DFT results

formula & space group & case & theory & result & experimental value \\
\hline
Al4CoPtRu2 & P4mm & - & DFT-r2SCAN & elastic constant C33 366.0 GPa; elastic constant C44 118.9 GPa; Poisson's ratio (Hill average) 0.279; longitudinal speed of sound in a polycrystal 6.273 km/s; transverse speed of sound in a polycrystal 3.475 km/s; elastic Debye temperature 489.5 K & - \\
Cs3Li3Bi2 & R-3m & - & DFT-PBEsol & elastic constant C33 19.53 GPa; elastic constant C44 6.73 GPa; Poisson's ratio (Hill average) 0.327; longitudinal speed of sound in a polycrystal 2.056 km/s; transverse speed of sound in a polycrystal 1.042 km/s; elastic Debye temperature 101.9 K & - \\
BaPbF6 (barium hexafluoroplumbate) & R-3 & - & DFT-r2SCAN & elastic constant C33 117.5 GPa; elastic constant C44 15.50 GPa; longitudinal speed of sound in a polycrystal 3.481 km/s; transverse speed of sound in a polycrystal 1.963 km/s; elastic Debye temperature 263.9 K & - \\
MgO6SiY2 & R-3 & - & DFT-PBEsol & elastic constant C33 338.9 GPa; elastic constant C44 56.77 GPa; Poisson's ratio (Hill average) 0.314; longitudinal speed of sound in a polycrystal 7.163 km/s; transverse speed of sound in a polycrystal 3.731 km/s; elastic Debye temperature 572.9 K & - \\
FeSi-type cobalt monosilicide & - & - & optB86b-vdW & elastic constant C33 375 GPa; elastic constant C44 122 GPa; elastic constant C66 122 GPa & C44 115.9 GPa (single crystal, 300 K) \\
AsBInP & P3m1 & - & DFT-PBEsol & elastic constant C33 234.8 GPa; elastic constant C44 38.86 GPa; Poisson's ratio (Hill average) 0.266; Vickers hardness (empirical estimate) 6.944 GPa; longitudinal speed of sound in a polycrystal 5.350 km/s; transverse speed of sound in a polycrystal 3.021 km/s & - \\
CoIn8La2 & P4/mmm & - & DFT-PBEsol & elastic constant C33 117.5 GPa; elastic constant C44 36.66 GPa; Poisson's ratio (Hill average) 0.260; longitudinal speed of sound in a polycrystal 3.857 km/s; transverse speed of sound in a polycrystal 2.198 km/s; elastic Debye temperature 252.4 K & - \\
CSe2 & P42/mnm & at 0.5 GPa & r2SCAN+D3(BJ) & elastic constant C33 12.83 GPa; elastic constant C44 4.79 GPa; Poisson's ratio (Hill average) 0.350 & - \\
Sr2IrGe & R3m & - & DFT-PBEsol & elastic constant C33 29.45 GPa; elastic constant C44 3.07 GPa; Poisson's ratio (Hill average) 0.342 & - \\
skutterudite rhodium triarsenide & - & - & PBE0 & elastic constant C33 266 GPa; elastic constant C44 85.9 GPa; elastic constant C66 85.9 GPa & - \\
NaLi2WO3F3 & R3 & - & DFT-PBEsol & elastic constant C33 96.56 GPa; elastic constant C44 26.80 GPa; highest zone-centre vibration of the computed cell 916.9 cm⁻¹; energy of mixing from Na3WO3F3 and Li3WO3F3 in the R3 structure -1.183 meV/atom; Poisson's ratio (Hill average) 0.260; longitudinal speed of sound in a polycrystal 4.453 km/s & - \\
Ca2Cu3Zn & P6_3/mmc & - & DFT-PBEsol & elastic constant C33 122.6 GPa; elastic constant C44 28.75 GPa; Poisson's ratio (Hill average) 0.294; longitudinal speed of sound in a polycrystal 4.540 km/s; transverse speed of sound in a polycrystal 2.454 km/s; elastic Debye temperature 315.9 K & - \\